Simulation summary

SrHfGeO5 (C2/c, No. 15) | r2SCAN | elastic constant (C46): 26.7 GPa
Ca3MgSc3Se8 (R-3m) | r2SCAN | interband ε2 (3 eV): 3.1 | interband ε2 (5 eV): 7.0
orthorhombic ScAlN2 (100) [wurtzite (11-20)] deposited on hexagonal AgCoO2 (0001) | r²SCAN+rVV10 | work of separation: 2.43 J/m² | shortest distance across: 2.07 Å | interface dipole: -2.23 eV
TlMnNpCl6 (P-31c, No. 163) | r²SCAN+U | energy above hull: 56 meV/atom | density: 4.12 g/cm³
NaBi3O2(PO4)2 (P1, No. 1) | HSE06 | calculated least direct gap: 4.70 eV | calculated band gap with spin-orbit coupling: 4.04 eV | calculated least direct gap with spin-orbit coupling: 4.10 eV
C20H12N2O4Pb (P-1, No. 2) | r²SCAN+rVV10 | volume: 10.6 Å³/atom
Ruddlesden-Popper Rb3Cd2Cl7, hole-type charge carriers | r²SCAN with spin–orbit coupling | Seebeck coefficient at 900 K (doping 1e+18 per cm³): 783 μV/K | Seebeck coefficient at 900 K (doping 1e+19 per cm³): 584 μV/K | Seebeck coefficient at 900 K (doping 1e+20 per cm³): 386 μV/K | Seebeck coefficient at 900 K (doping 1e+21 per cm³): 183 μV/K
PdGeSe4 (P2/m, No. 10) | r²SCAN+rVV10 | elastic constant (C44): 8.1 GPa | elastic constant (C55): 9.4 GPa | elastic constant (C66): 51.7 GPa | elastic constant (C15): 2.3 GPa | elastic constant (C25): -4.6 GPa | elastic constant (C35): 0.1 GPa
beta-CuCNS (R3m) | r²SCAN-L | volume: 17.1 Å³/atom; vs measured: CuCNS (Pbca): volume = 16.53 Å³/atom (diffraction)
LiBeInBr4 (P2_1/m, No. 11) | r²SCAN with spin–orbit coupling | valence spin splitting: 0.00 meV | valence spin splitting coefficient α: 0.00 eV Å | conduction spin splitting: 0.00 meV | conduction spin splitting coefficient α: 0.00 eV Å
Mg2NbN3 (C2/c, No. 15) | r2SCAN (remark: without LO-TO splitting) | top optical phonon: 795 cm-1
Nb2ZnAl3 (P63/mmc) | r2SCAN | elastic constant (C11): 304 GPa | elastic constant (C12): 70.9 GPa | elastic constant (C13): 80.5 GPa | elastic constant (C33): 313 GPa | elastic constant (C44): 106 GPa
Fm-3m Li2O(111) on Pna21 BeSiN2(100) | r²SCAN+rVV10 with HSE06 band edges | valence offset (film less substrate): -0.837 eV | conduction offset (film less substrate): -0.673 eV
ordered WSnTe0.5S3.5 (P1, No. 1) | rVV10 | volume: 23.3 Å³/atom
Nb2Ru3Ge2 (R3m, No. 160) | r2SCAN | mean phonon frequency: 188 cm-1 | Debye temperature of the mean phonon frequency: 361 K | widest phonon gap: 0 cm-1 | zero point energy: 35.0 meV/atom | isochoric specific heat at 298 K: 0.256 J/(g K)
Ga2GeS4 (Cccm, No. 66) | r2SCAN | mean Bader charge (Ga): 1.31 e | mean Bader charge (Ge): 0.99 e | mean Bader charge (S): -0.90 e
Ca3V2O8 (C2/m) | r2SCAN | electrons per atom (filled shells, V 3d): 3.0 | band centre from the valence band top (filled shells, V 3d): -2.96 eV | electrons per atom (filled shells, O 2p): 5.0 | band centre from the valence band top (filled shells, O 2p): -1.86 eV
neodymium diselenide (NdSe2) (P2_1/c, No. 14) | r²SCAN+rVV10 | energy of formation: -1.92 eV/atom
CsMo3S3(0001) slab (P6_3/m, No. 176), 4.4 Å slab | LDA | surface electron affinity: 3.78 eV
MnIr4CuGa2 (P4/mmm) | r2SCAN | resistivity times mean free path along worst axis: 17.1 ×10⁻¹⁶ Ω m²
In0.75Ga0.25As0.8125Sb0.1875/In0.1875Al0.8125As0.1875Sb0.8125 on InAs(001) | HSE06 with spin–orbit coupling | electron barrier from the first layer into the second: 1.28 eV | hole barrier from the first layer into the second: -0.0156 eV | calculated first layer's gap: 0.164 eV | calculated second layer's gap: 1.42 eV
ZrSnSSe3 (Pm, No. 6), two-dimensional (2D) nanosheet, 1 monolayer | r²SCAN+D3(BJ) (remark: doubtful: differences from other cells or methods may come from unequal k-meshes, smearings or other settings) | cleavage energy: 0.31 J/m2
Eu2MgVO6 (C2/m, No. 12) | r2SCAN | field gradient Vzz (Mg): -0.28 ×10²¹ V/m² | field gradient's asymmetry (Mg): 0.46 | quadrupole coupling size (Mg): 1.34 MHz | highest NQR line (Mg): 0.386 MHz | field gradient Vzz (V): -0.94 ×10²¹ V/m² | field gradient's asymmetry (V): 0.83
K2LaPuS4 (P2/m) | r²SCAN+rVV10 | energy above hull: 3 meV/atom | cohesive energy: 4.85 eV/atom | density: 4.41 g/cm³ | formation energy with spin-orbit coupling: -2.076 eV/atom